Simulation summary

Formula; Space group; Case; Method; Remark; Conduction band minimum below the vacuum level [eV]; measured
In₄PSb₃; R3m, #160; (112̄0) slab, 4.5 Å thin film; r2SCAN+D3(BJ); -; 3.65; -
SnZnCu₂SeS₃; P1, #1; (111̄) slab, top layer S, then CuZn, from the bulk band edges; r2SCAN; -; 5.25; -
Zr3WN6; Cmc21; (130) surface, ending in N over Zr and N, from the bulk band edges; HSE06; -; 2.97; -
Zn₃Se₂Te; Cc, #9; (010) slab, 6.1 Å thin film; HSE06; -; 3.28; -
ScAsO4; Cmcm; (001) surface, ending in half a plane of Sc over O, from the bulk band edges; HSE06; -; 1.88; -
NaCl-type calcium telluride; -; (100) slab, top layer CaTe, then CaTe, from the bulk band edges; r2SCAN+rVV10; -; 2.95; CaTe (Fm-3m): surface electron affinity = 3.53 eV (temperature dependence of conductivity and thermionic emission)
orthorhombic TiY₂O₅; -; (210) slab, top layer 4 O, then O, from the bulk band edges; HSE06; -; 2.12; -
FeBa₂O₃F; P4/nmm, #129; (100) slab, top layer FeBa2O3F, then FeBa2O3F, from the bulk band edges; HSE06; -; 0.69; -
Cs₂WS₄ (cesium tetrathiotungstate); Pnma, #62; (100) slab, top layer CsS, then CsS₂, from the bulk band edges; HSE06; -; 2.65; -
BiMg₃Sb; P3m1, #156; (101̄1) slab, top layer Mg, then Sb, from the bulk band edges; HSE06; -; 3.27; -
ZnHgMg₂S₄; I4̄2m, #121; (001) slab, top layer a half-occupied layer of HgZn, then 2 S, from the bulk band edges; HSE06; -; 4.15; -
Hg-1212 (Hg-1212); -; (103) slab, top layer a half-occupied layer of CaHg, then CuO, from the bulk band edges; HSE06; -; 2.34; -
Pb₄MgSe₅; C2/m, #12; (100) slab, 18.3 Å thin film; LDA; -; 3.88; -
LiBaBi; P63/mmc; (11-20) surface, 9.9 Å film; mBEEF; -; 2.55; -
CsVI3; P63/mmc; (10-10) surface, 13.8 Å film; mBEEF; not the ground state; 2.35; -
GeS₂ (germanium(IV) sulfide); I4̄2d, #122; (001) slab, top layer a half-occupied layer of Ge, then 2 S, from the bulk band edges; HSE06; -; 3.55; -
Al₂GaN₃; Cm, #8; (111) slab, top layer Ga₂AlN₃, then Al₃N₃, from the bulk band edges; r2SCAN; -; 2.24; -
Sn₃P₄; R3̄m, #166; (112̄0) slab, 8.2 Å thin film; r2SCAN+D3(BJ)-ATM; -; 4.75; -
Cu₅Bi₂B₄O₁₄; P1̄, #2; (111) slab, top layer O, then Bi, from the bulk band edges; r2SCAN; -; 3.90; -
K2AuSb; Cmcm; (100) surface, ending in K over AuSb, from the bulk band edges; HSE06; -; 0.73; -
GaHo₃O₆; Cmc2₁, #36; (010) slab, top layer 2 O, then O, from the bulk band edges; r2SCAN; 4f levels left out; 2.80; -
AlGeTe₃; P3̄1m, #162; (101̄3) slab, top layer Te, then Te, a half-occupied layer of Ge, Te, Al, Te and Te, from the bulk band edges; HSE06; -; 4.07; -
cotunnite-type CaH2; Pnma; (001) surface, ending in H over Ca, from the bulk band edges; HSE06; -; 1.11; -
Sb2S3; P21/m; (101) surface, ending in S over Sb, from the bulk band edges; HSE06; -; 3.94; -
Ga₂Ge₂O₇; C2/m, #12; (010) slab, 12.8 Å thin film; HSE06; -; 4.54; -
MgNiO3; Pnma; (001) surface, 9.7 Å film; r2SCAN; -; 6.10; -
Ag₂SrTe₂; C2/c, #15; (001) slab, 10.1 Å thin film; optPBE-vdW; -; 3.45; -
Ca₂P₂Se₆; P2₁/c, #14; (100) slab, top layer Se, then Se and Ca, from the bulk band edges; HSE06; -; 3.06; -
SnCaO₂S; P4mm, #99; (100) slab, top layer a half-occupied layer of SnOS, then CaO, from the bulk band edges; HSE06; -; 4.77; -
C₁₈H₁₂Lu₂O₁₄; P1̄, #2; (110) slab, top layer a half-occupied layer of H₂O₂, then H, a half-occupied layer of H₂O₂ and 2 C, from the bulk band edges; HSE06; -; 3.36; -
Ir₆Ba₇O₁₉; C2/m, #12; (111) slab, top layer O, then Ba, from the bulk band edges; r2SCAN; -; 2.88; -
Ba3Hf2S7; I4/mmm; (101) surface, ending in half a plane of Ba over S, from the bulk band edges; r2SCAN+rVV10; -; 3.62; -